Calculated properties

Task: estimate the PBEsol result for Cs2NaGaH6 (Fm-3m).
Answer: static dielectric constant ε0 10.8

Task: estimate the r²SCAN result for ZrMnRu4Ga4 (P4/mmm).
Answer: maximum on-site magnetic moment 3.75 μ_B, spontaneous magnetization 0.00 T, absolute spin polarisation at the Fermi level 0.00 % and energy of the lowest non-ferromagnetic order relative to the ferromagnetic state -133 meV per magnetic atom

Q: What does r²SCAN give for Zr(O2)(SO4) (Pnma)?
A: The ΔEf is -2.02 eV/atom.

Task: estimate the r2SCAN+rVV10 result for NdMnSi2 (Cmcm).
Answer: elongation of the Wulff shape 1.03, flatness of the equilibrium crystal shape 1.142, fractional area of the dominant set of symmetry-equivalent faces on the Wulff polyhedron 41 %, average surface energy of the equilibrium crystal shape 1.40 J m-2, formation energy E_f of 5 nm NPs -0.465 eV/atom and particle sphericity from the Wulff construction 0.93

Q: What does r²SCAN give for La2AuSn8 (P4/mmm)?
A: The interband ε2 at 3 eV is 13 and the interband ε2 at 5 eV is 5.3.

Q: What does r²SCAN give for Ca2LaAl9 (R-3m)?
A: The shear elastic modulus is 41.7 GPa, the Young's modulus E is 104 GPa, the Poisson's coefficient ν is 0.25, the crystal density is 3.12 g/cm3, the bulk modulus under hydrostatic loading is 68.1 GPa and the universal anisotropy is 0.17.

Task: estimate the r²SCAN result for Sr2Au2Ga (C2/c).
Answer: K0 48 GPa

Task: estimate the HSE06 result for C14H15NO (Pc).
Answer: calculated E_gap 4.39 eV

Q: What does r²SCAN give for Rh3SnB (P4/mbm)?
A: The volume-normalised absorption cross-section of a small spherical particle in water over 400–700 nm is 15 μm²/μm³ and the volume-normalised absorption cross-section of a small spherical particle in water over 700–1350 nm is 3.1 μm²/μm³.

Q: What does WC give for SrCdSn (P63mc) (remark: without LO-TO splitting)?
A: The ω_max(Γ) is 156 cm-1.

Q: What does optB88-vdW give for palladium monotelluride (Cmcm)?
A: The atomic volume is 23.0 Å³ per atom.
When PdTe (P63/mmc) is measured, the volume is 21.17 Å³/atom (diffraction).

Q: What does r²SCAN give for Sn-119 Moessbauer spectrometry of Au4Sn (C2/m)?
A: The chemical isomer shift of tin relative to SnO2 or CaSnO3 is 2.34 mm/s, the Mössbauer quadrupole splitting of tin is 0.37 mm/s, the electric field gradient Vzz at Sn is 3.89 ×10²¹ V/m² and the quadrupole asymmetry parameter for tin is 0.97.

Q: What does r²SCAN give for face-centered cubic yttrium?
A: The ΔEf is 0.09 eV/atom.

Q: What does r²SCAN give for FeCo4Pt3 (Immm)?
A: The calculated E_gap is 0.00 eV.

Task: estimate the r2SCAN with HSE06 band edges result for La on Sr's site in Sr6TiO8 (Fm-3m) (in the growth that favours it most) (remark: further charges may be stable; Its formation energy is below zero at every Fermi level, so either the crystal takes up this defect in bulk, or a competing phase that would limit it isn't listed).
Answer: defect formation energy with EF halfway between the VBM and CBM -1.47 eV

Task: estimate the DD-RSH-CAM result for neutral hydrogen at an interstitial site in SrCoO6At (P312) (27 atoms per supercell).
Answer: calculated maximum bandgap in the neighbourhood of the Fermi energy 2.426 eV, calculated E_gap (HOMO-LUMO) 2.426 eV and total magnetization of the cell 1 μ_B